Computed values

r2SCAN+U run on Mn2VSbO6 (P21/c, no. 14) finished: T_N = 37 K, mean-field estimate of the ordering temperature = 61 K, θ_CW = -99 K, magnon bandwidth = 17 meV, speed of the fastest magnons = 2.4 km s⁻¹, lowest magnon velocity = 1.1 km s⁻¹
DFT-r2SCAN run on AuSiF6 (P-1, no. 2) finished: T_N = 1.9 K, mean-field estimate of the ordering temperature = 3.5 K, θ_CW = -1.4 K, magnon bandwidth = 2.4 meV, speed of the fastest magnons = 0.97 km s⁻¹, lowest magnon velocity = 0.24 km s⁻¹
DFT-r2SCAN run on Mg2ScTi3S8 (R-3m, no. 166) finished: T_N = 93 K, magnon bandwidth = 140 meV
DFT-r2SCAN run on Ti2MnAu (P4/mmm, no. 123) (remark: With all its spins parallel, the crystal lies 8.9 meV per spin above this order in r2SCAN, which is far less than in the model. So its spins don't follow the model, and none of these values can be relied on) finished: T_N = 1210 K, mean-field estimate of the ordering temperature = 1680 K, θ_CW = 1540 K
DFT-r2SCAN run on rock-salt MnTe (Fm-3m) finished: T_N = 76 K, mean-field estimate of the ordering temperature = 124 K, θ_CW = -293 K, magnon bandwidth = 15 meV, speed of the fastest magnons = 9.6 km s⁻¹; vs experiment: MnTe (phase not stated): Néel temperature = 307 K (hexagonal layer magnetic ion lattice), Curie-Weiss temperature = -690 K (hexagonal layer magnetic ion lattice)
DFT-r2SCAN run on Ac2ReO6 (P21/c, no. 14) finished: T_N = 18 K, mean-field estimate of the ordering temperature = 26 K, θ_CW = 21 K, magnon bandwidth = 21 meV, speed of the fastest magnons = 2.8 km s⁻¹, lowest magnon velocity = 0.79 km s⁻¹
DFT-r2SCAN run on Y2CoZnC (P4/mmm) (remark: The state that began with all its spins parallel has lost its moments, and lies 50 meV per spin above this order in r2SCAN, which is far less than parallel spins do in the model. So its spins don't follow the model, and none of these values can be relied on) finished: T_N = 197 K, mean-field estimate of the ordering temperature = 460 K, magnon bandwidth = 456 meV
r2SCAN+rVV10 run on iridium tetrafluoride (IrF4) (P21/c, no. 14) finished: T_N = 20 K, mean-field estimate of the ordering temperature = 29 K, θ_CW = 18 K, magnon bandwidth = 27 meV, speed of the fastest magnons = 2.6 km s⁻¹, lowest magnon velocity = 1.6 km s⁻¹
r2SCAN+U run on FeMoO4Cl (P4/nmm, no. 129) finished: T_N = 46 K, mean-field estimate of the ordering temperature = 86 K, θ_CW = -99 K, magnon bandwidth = 9.3 meV, speed of the fastest magnons = 6.1 km s⁻¹, lowest magnon velocity = 2.5 km s⁻¹; vs experiment: Néel temperature = 69.2 K (tetragonal layered, 3D ordering, Mössbauer spectroscopy)
DFT-r2SCAN run on Gadox (gadolinium oxysulfide) finished: T_N = 5.8 K, mean-field estimate of the ordering temperature = 11 K, θ_CW = -33 K, magnon bandwidth = 1.6 meV, speed of the fastest magnons = 0.72 km s⁻¹, lowest magnon velocity = 0.26 km s⁻¹; vs experiment: Néel temperature = 5.5 K (from the specific heat's peak, on a polycrystal)
r2SCAN+U run on NiScF5 (C2/c, no. 15) finished: T_N = 4.7 K, mean-field estimate of the ordering temperature = 17 K, θ_CW = -19 K, magnon bandwidth = 4.7 meV, speed of the fastest magnons = 2.5 km s⁻¹, lowest magnon velocity = 0.08 km s⁻¹
r2SCAN+U+rVV10 run on PbMn2Br6 (C2/m, no. 12) finished: T_N = 7.0 K, mean-field estimate of the ordering temperature = 14 K, θ_CW = 9.8 K, magnon bandwidth = 2.1 meV, speed of the fastest magnons = 0.27 km s⁻¹, lowest magnon velocity = 0.02 km s⁻¹
r2SCAN+U run on MgCoF4 (I41md, no. 109) finished: T_N = 5.3 K, mean-field estimate of the ordering temperature = 12 K, θ_CW = -19 K, magnon bandwidth = 2.1 meV, speed of the fastest magnons = 0.63 km s⁻¹
DFT-r2SCAN run on AgIrF5 (C2/c, no. 15) finished: T_N = 8.4 K, mean-field estimate of the ordering temperature = 15 K, θ_CW = 6.9 K, magnon bandwidth = 15 meV, speed of the fastest magnons = 2.1 km s⁻¹, lowest magnon velocity = 0.54 km s⁻¹
DFT-r2SCAN run on Li8NbO6 (P-1) finished: T_N = 14 K, mean-field estimate of the ordering temperature = 21 K, θ_CW = -14 K, magnon bandwidth = 12 meV, speed of the fastest magnons = 6.6 km s⁻¹, lowest magnon velocity = 2.4 km s⁻¹